1. MoW₄Nb (space group No. 12): PBEsol+DMFT electronic heat capacity coefficient γ 5.736 mJ/(mol K²)
2. FeHf₃ (space group No. 223): PBEsol+DMFT (remark: not the ground state) electronic heat capacity coefficient γ 16.148 mJ/(mol K²)
3. delafossite CoPdO₂ (space group No. 166), +0.5% strain applied along the [0001] axis: PBEsol+DMFT electronic heat capacity coefficient γ 1.468 mJ/(mol K²) [expt.: unstrained CoPdO2 (R-3m): Sommerfeld coefficient = 1.28 mJ/(mol K²)]
4. Ir₂Ti (space group No. 65), (010)-oriented surface, slab thickness = 5.9 Å: PBEsol+DMFT electronic heat capacity coefficient γ 6.666 mJ/(mol K²)
5. CaMg2Ru (space group Cmcm): PBEsol+DMFT electronic heat capacity coefficient γ 5.464 mJ/(mol K²)
6. PtRh (space group Pmmn): PBEsol+DMFT electronic heat capacity coefficient γ 9.524 mJ/(mol K²)
7. bcc Co: PBEsol+DMFT electronic heat capacity coefficient γ 51.59 mJ/(mol K²) [expt.: Co (P63/mmc): Sommerfeld coefficient = 4.73 mJ/(mol K²) (low-temperature specific heat)]
8. PdCN₂ (space group No. 194): PBEsol+DMFT electronic heat capacity coefficient γ 3.716 mJ/(mol K²)
9. RhZrHf₂ (space group No. 123): PBEsol+DMFT electronic heat capacity coefficient γ 9.004 mJ/(mol K²)
10. 1T''-VTe₂ (space group No. 12), under +5.4% shear between [100] and [010]: PBEsol+DMFT electronic heat capacity coefficient γ 9.558 mJ/(mol K²)
11. VZn7 (space group Fm-3m): PBEsol+DMFT electronic heat capacity coefficient γ 15.048 mJ/(mol K²)
12. CoPt₂TiGe₂ (space group No. 187), at 6 gigapascals: PBEsol+DMFT electronic heat capacity coefficient γ 22.128 mJ/(mol K²)
13. CoIrMo₄Si₂ (space group No. 115): PBEsol+DMFT electronic heat capacity coefficient γ 22.248 mJ/(mol K²)
14. Hg₃Ru₂Y (space group No. 191): PBEsol+DMFT electronic heat capacity coefficient γ 35.076 mJ/(mol K²)
15. Ga₂Li₃Ni₃ (space group No. 47): PBEsol+DMFT electronic heat capacity coefficient γ 8.360 mJ/(mol K²)
16. Fe₁₇La₂ (space group No. 166), -2% (0001) biaxial strain: PBEsol+DMFT electronic heat capacity coefficient γ 286.7 mJ/(mol K²)